Calculated properties

r2SCAN meta-GGA predicts that monoclinic La4Ni2Al5 intermetallic (P2/m) has a volume per atom of 24 Å³/atom.

PET-MAD-S 1.6 (machine-learned potential) gives tetragonal cadmium aluminum telluride (CdAl2Te4) (P-42m) a volume per atom of 33 Å³/atom.

PET-MAD-S 1.6 (machine-learned potential) gives wurtzite InSb a volume per atom of 35 Å³/atom. As measured, InSb (F-43m) has a volume of 33.98 Å³/atom (diffraction).

r2SCAN meta-GGA predicts that orthorhombic lutetium ruthenium germanide (LuRuGe) (Pnma) has a volume per atom of 18 Å³/atom. When it is measured, the volume is 17.81 Å³/atom (diffraction).

r2SCAN+rVV10 gives Fr2KTlCl6 (Fm-3m) a volume per atom of 33 Å³/atom.

r2SCAN meta-GGA gives trigonal iron tin germanide (FeSn2Ge) (P3) a volume per atom of 26 Å³/atom.

optB88-vdW predicts that cubic Ti6MoSn intermetallic (Pm-3) has a volume per atom of 17 Å³/atom.

r2SCAN meta-GGA predicts that Hf3Pt4Si4 (Immm) has a volume per atom of 16 Å³/atom.

B3LYP+SOC gives monoclinic lutetium niobium sulfide (LuNbS4) (C2/c) a volume per atom of 22 Å³/atom.

r2SCAN+rVV10 predicts that rhombohedral chromium fluoride (CrF6) (R-3) ((11-20)-plane biaxial strain: +1.5%) (remark: doubtful: two programs disagree under rev-vdW-DF2) has a volume per atom of 12 Å³/atom.

HSE06 hybrid DFT predicts that orthorhombic ordered Sc0.625Al0.375N (Immm) has a volume per atom of 10 Å³/atom.

r2SCAN meta-GGA predicts that tetragonal SrMgSbF (P4/nmm) has a volume per atom of 24 Å³/atom.